When Ca2 Ge3 Ni4 Rh1 (P-4m2, no. 115) is calculated with r2SCAN meta-GGA, the intraband plasma frequency is 4.15 eV, the root-mean-square Fermi velocity is 3.67 ×10⁵ m/s, the product of resistivity and mean free path is 11.4 ×10⁻¹⁶ Ω m², the minimum plasma frequency is 2.38 eV, the ω_p,max is 4.80 eV and the ρλ along the most favorable axis is 8.79 ×10⁻¹⁶ Ω m².
We ran r2SCAN meta-GGA on Ga1 In1 S1 Se2 (Cc, no. 9) ((010) in-plane biaxial strain of -1%) and found that its lowest ω_opt(Γ) (< 0 if imaginary) is 50.21 1/cm, its mean electronic dielectric constant ε_∞ is 6.373 and its direction-averaged n(0) is 2.525.
When Mg1 O10 P2 Sb2 (P1, no. 1) is calculated with r2SCAN meta-GGA, the ratio of bulk to shear moduli (K/G) is 1.99, the longitudinal speed of sound is 4.85 km s⁻¹, the transverse speed of sound is 2.66 km s⁻¹, the mean sound velocity v_m is 2.97 km s⁻¹, the θ_Debye is 366 K and the lower limit of lattice thermal conductivity is 0.97 W m⁻¹ K⁻¹.
We ran r2SCAN meta-GGA on Cu1 Ir2 Nb1 (I4/mmm, no. 139) and found that its interband ε_2 averaged over 800–2500 nm is 38.
We ran r2SCAN+rVV10 on monolayer WSi2N4 on Rh(100) and found that its work of separation without relaxation is 0.593 J m⁻², its out-of-plane spacing between the 2D layer and the electrode is 2.771 angstrom, its work function Φ of the contact is 5.196 eV and its sheet-induced vacuum level shift is -1.306 eV.
When Ag1 Cl5 Li4 (R3m, no. 160) (+2% [1-100] uniaxial strain) is calculated with r2SCAN+D4, the theoretical energy band gap is 3.22 eV.
When Ca2LaAgF8 (I4/mmm) is calculated with r2SCAN meta-GGA, the EFG tensor eigenvalue V_zz for La is -8.98 ×10²¹ V/m², the EFG asymmetry parameter η at the La site is 0.00, the magnitude of C_Q(La) is 44.7 MHz, the position of the highest-frequency peak in the lanthanum NQR spectrum is 9.58 MHz, the EFG tensor eigenvalue V_zz for F is -0.22 ×10²¹ V/m² and the EFG asymmetry parameter η at the F site is 0.91.
When one indium and one tellurium atom with their lattice sites swapped in In2 S4 Te1 (I4/m, no. 87) (charge: 0) is calculated with r2SCAN+rVV10, the total energy change on exchanging the positions of two nearby atoms is 2.10 eV.
We ran r2SCAN meta-GGA on amorphous Co–Zr–P (74 at.% Co, 8 at.% Zr and 18 at.% P) (remark: a learned potential made the glass; this method failed its lab check) and found that its κ_ph at 300 K is 0.77 W m⁻¹ K⁻¹.
We ran DFT (PBEsol) on AuPb (P21/m) (remark: without LO-TO splitting) and found that its ω_max(Γ) is 110 1/cm.
Measurements on P2 Sr1 (P21/c) find a band gap of 1.3 eV (UV-vis spectroscopy). When P2 Sr1 (Pna2_1, no. 33) is calculated with r2SCAN meta-GGA, the theoretical energy band gap is 1.40 eV.
When Fe1 O8 Rb1 Se2 (P321, no. 150) is calculated with r2SCAN+U (remark: has imaginary modes), the largest imaginary phonon frequency is -64 1/cm and the highest lattice vibrational frequency is 970 1/cm.
We ran DD-RSH-CAM on Al1 B1 Ga2 P4 (Amm2, no. 38) (-4.5% strain along the [010] axis, no transverse cell relaxation) and found that its theoretical energy band gap is 1.37 eV.
We ran r2SCAN meta-GGA on Ba1 Ir1 O4 Sr1 (I4mm, no. 107) and found that its interband part of Im ε(ω) at a photon energy of 3 eV is 2.0 and its interband part of Im ε(ω) at a photon energy of 5 eV is 2.3.
When OsTc2O8 (P-3m1) is calculated with r2SCAN+rVV10, the E(VB) − E(VB−1) is 0.39 eV.
Experimentally, Mo1 S2 (P63/mmc) has an electronic permittivity of 15.2 (single crystal, in the basal plane, oscillator fit to polarized infrared reflectance). Experimentally, Mo1 S2 (layered, uniaxial, P63/mmc) has a size of the birefringence of 1.34 (at 1550 nm, optically negative, spectroscopic ellipsometry). Experimentally, Mo1 S2 (molybdenite, P63/mmc) has a refractive index of 4.7 (at 589.3 nm). We ran r2SCAN and r2SCAN+rVV10 on Mo1 S2 (P-6m2, no. 187) and found that its high-frequency dielectric constant is 11.2, its ionic part of the relative permittivity is 0.08, its n is 3.34, its birefringence δ is 1.528, its reflectivity below the band gap is 0.291 and its electronic contribution to the polarizability is 10.3 Å³ per formula unit.